Calculated properties

When BaCrO4 (I41/amd) is calculated with AM05, the theoretical VBM–CBM gap is 2.65 eV. Experiment gives BaCrO4 (Pnma) a band gap of 2.63 eV (powder, UV-visible diffuse reflectance).
We ran HSE06 on AgAu2PS4 (I222) and found that its theoretical VBM–CBM gap is 2.01 eV.
We ran HSE06 on Rh8MoTa (Cmmm) (+2% (001) biaxial strain, out-of-plane dimension fixed) and found that its theoretical VBM–CBM gap is 0.00 eV.
When the (11-20) AgAuMgBa surface (R3m) (film 9.5 angstroms in thickness) is calculated with LDA, the theoretical VBM–CBM gap is 0.00 eV.